DFT results

With r2SCAN+SOC, we obtain for orthorhombic Ta5CoRu5Pt in Imm2, no. 44 an electronic DOS in a window of about ±0.4 eV centered on the Fermi energy of 0.705 states/eV per atom.

Calculations on D019 Ti3Sn in P63/mmc with DFT-PBEsol yield an electronic DOS in a window of about ±0.4 eV centered on the Fermi energy of 1.203 states/eV per atom.

With DFT-PBEsol, we obtain for Pb_Ti in hexagonal Ti2GaN in P6_3/mmc, no. 194 (1 out of 16) an electronic DOS in a window of about ±0.4 eV centered on the Fermi energy of 0.445 states/eV per atom.

Calculations on a neutral Cu-on-Rh antisite in RhCu2In in I-4m2 (32-atom cell) with DFT-HSE06 yield an electronic DOS in a window of about ±0.4 eV centered on the Fermi energy of 0.279 states/eV per atom.

With rVV10, we obtain for trigonal K3TiNb2O9 in P-3m1, no. 164 an electronic DOS in a window of about ±0.4 eV centered on the Fermi energy of 0.379 states/eV per atom.

Calculations on Ni_Ir (site 1 of 3) in tetragonal Y2Ir4CoSi3 in P-4m2, no. 115 (1 out of 16) with r2SCAN+rVV10 yield an electronic DOS in a window of about ±0.4 eV centered on the Fermi energy of 0.479 states/eV per atom, a spin polarization near the Fermi level of -1.87 %, a net spin magnetic moment per cell of 7.649 μ_B and a maximum site-projected spin moment of 2.001 μ_B.

With DFT-r2SCAN, we obtain for monoclinic HfTi2Sb in P2_1/m, no. 11 an electronic DOS in a window of about ±0.4 eV centered on the Fermi energy of 0.749 states/eV per atom.

With DFT-r2SCAN, we obtain for SnPbGe7Si in Cm an electronic DOS in a window of about ±0.4 eV centered on the Fermi energy of 0.048 states/eV per atom, a Γ-point frequency of the computational cell's topmost phonon branch of 358.2 1/cm and an energy of mixing ΔE_mix (reference states: Sn2Ge7Si and Pb2Ge7Si, both in space group Imm2) of 1.049 meV atom⁻¹.

With r2SCAN+D3(BJ)-ATM, we obtain for trigonal Hf8Ga2C3N3 in P-3m1, no. 164 an electronic DOS in a window of about ±0.4 eV centered on the Fermi energy of 0.224 states/eV per atom.

With DFT-HSE06, we obtain for orthorhombic SrCuO2 an electronic DOS in a window of about ±0.4 eV centered on the Fermi energy of 0.130 states/eV per atom.

With DFT (LDA), we obtain for Li_Cu (site 1 of 2) in tetragonal AuCu3 in I4/mmm, no. 139 (1 out of 24) an electronic DOS in a window of about ±0.4 eV centered on the Fermi energy of 0.270 states/eV per atom.

With HISS, we obtain for Nb2CrMn3Ru6 in C2/m an electronic DOS in a window of about ±0.4 eV centered on the Fermi energy of 0.298 states/eV per atom, a spin polarization near the Fermi level of 45.92 % and a maximum site-projected spin moment of 4.161 μ_B.

Calculations on CuRuTi2 in P4/mmm with DFT-PBEsol yield an electronic DOS in a window of about ±0.4 eV centered on the Fermi energy of 0.856 states/eV per atom.

Calculations on Co_Rh in tetragonal TiRhAl5 in P4/mmm, no. 123 (1 out of 4) with DFT-PBEsol yield an electronic DOS in a window of about ±0.4 eV centered on the Fermi energy of 0.411 states/eV per atom.

Calculations on AlB2-type MgB2 in P6/mmm with DFT (LDA) yield an electronic DOS in a window of about ±0.4 eV centered on the Fermi energy of 0.226 states/eV per atom, a direction-averaged ωp of 7.161 eV, a ħω_p,ab of 7.279 eV, an intraband plasma energy for polarisation parallel to the c axis of 6.921 eV, an orientationally averaged ρλ figure of merit of 8.874 10⁻¹⁶ Ω m² and an ab-plane ρ × λ of 8.305 10⁻¹⁶ Ω m². Experiment gives it a plasma energy of 6.3 eV (roughly, along c, from the spectral weight below 1.7 eV, at room temperature, by ellipsometry and reflectivity, on a single crystal) and a plasma energy of 6.3 eV (in the basal plane, 295 K, ellipsometry and reflectivity).

Calculations on KNaCd2Bi2 in P-3m1 with WC yield an electronic DOS in a window of about ±0.4 eV centered on the Fermi energy of 0.127 states/eV per atom.